DFT results

At the DFT-r2SCAN level, orthorhombic Cu3Au2Zn6 (Imm2) shows an E_f of -0.10 eV/atom.
According to DFT-r2SCAN, NiAs-type CrSb (P63/mmc) has an E_f of -0.15 eV/atom. Experimentally, it has a formation enthalpy of -5.999 kJ/mol, or -0.03109 eV/atom (powder, 298 K, high-temperature direct synthesis calorimetry).
At the r2SCAN+rVV10 level, rhombohedral InSnGeAs (R3m) shows an E_f of -0.14 eV/atom.
At the DFT-HSE06 level, tetragonal ordered ZnSe0.875S0.125 (P-42m) shows an E_f of -0.88 eV/atom.
According to DFT-r2SCAN, tetragonal Ir2TaAl (P4/mmm) has an E_f of -0.90 eV/atom.
At the DFT-r2SCAN level, monoclinic Sc5S6 (C2/m) shows an E_f of -2.21 eV/atom.
According to revTPSS, bromellite (beryllium oxide) has an E_f of -2.77 eV/atom. Experimentally, it has a formation enthalpy of -145.4 kcal/mol (α, 298 K).
At the DFT-r2SCAN level, orthorhombic Ag8SiS6 (Pmn2_1) shows an E_f of -0.29 eV/atom.
According to r2SCAN+rVV10, orthorhombic ordered Mg0.5Cd0.5Se (Pmn2_1) has an E_f of -1.02 eV/atom.
According to r2SCAN+U, MnWO4 (C2/c) has an E_f of -2.19 eV/atom. In experiments on MnWO4 (monoclinic, P2/c), the formation enthalpy is -1305 kJ/mol, or -2.254 eV/atom (298 K).
According to r2SCAN+rVV10, a chemically disordered alloy of Mg0.756Pb0.244Se (Fm-3m) has an E_f of -1.22 eV/atom.
At the AM05 level, hexagonal MnCrP2 (P6_3/mmc) shows an E_f of -0.59 eV/atom.
According to DFT-r2SCAN, cubic Ac2AlRhO6 (Fm-3m) has an E_f of -2.97 eV/atom.
According to DFT-PBEsol, tetragonal Zr2Nb2Zn (I4/mmm) has an E_f of -0.12 eV/atom.
According to rMS-RPBEl, tetragonal Ta2Ru (I4/mmm) has an E_f of -0.30 eV/atom.
At the DFT-r2SCAN level, monoclinic Sr2Ag2Zn (C2/m) shows an E_f of -0.27 eV/atom.
According to DFT-HSE06, cubic Ba2ZnSeO6 (Fm-3m) has an E_f of -1.81 eV/atom.
According to DFT-HSE06, tetragonal RbCuC2 (P4_2/mmc) has an E_f of 0.23 eV/atom.
At the DFT-r2SCAN level, orthorhombic SrAg10In2 (Fmmm) shows an E_f of -0.08 eV/atom.
At the DFT-r2SCAN level, Cu3GeO5 (P2/m) shows an E_f of -1.09 eV/atom.
At the DFT-HSE06 level, orthorhombic KAg11V4O16 (Pbca) shows an E_f of -1.24 eV/atom.
According to DFT-r2SCAN, rhombohedral SrMg2Zn9 (R-3m) has an E_f of -0.20 eV/atom.
At the DFT-PBEsol level, tetragonal Ti3NbRu4 (P4/mmm) shows an E_f of -0.62 eV/atom.
At the DFT-r2SCAN level, tetragonal Sr2Cu6P5 (I4/mmm) shows an E_f of -0.53 eV/atom.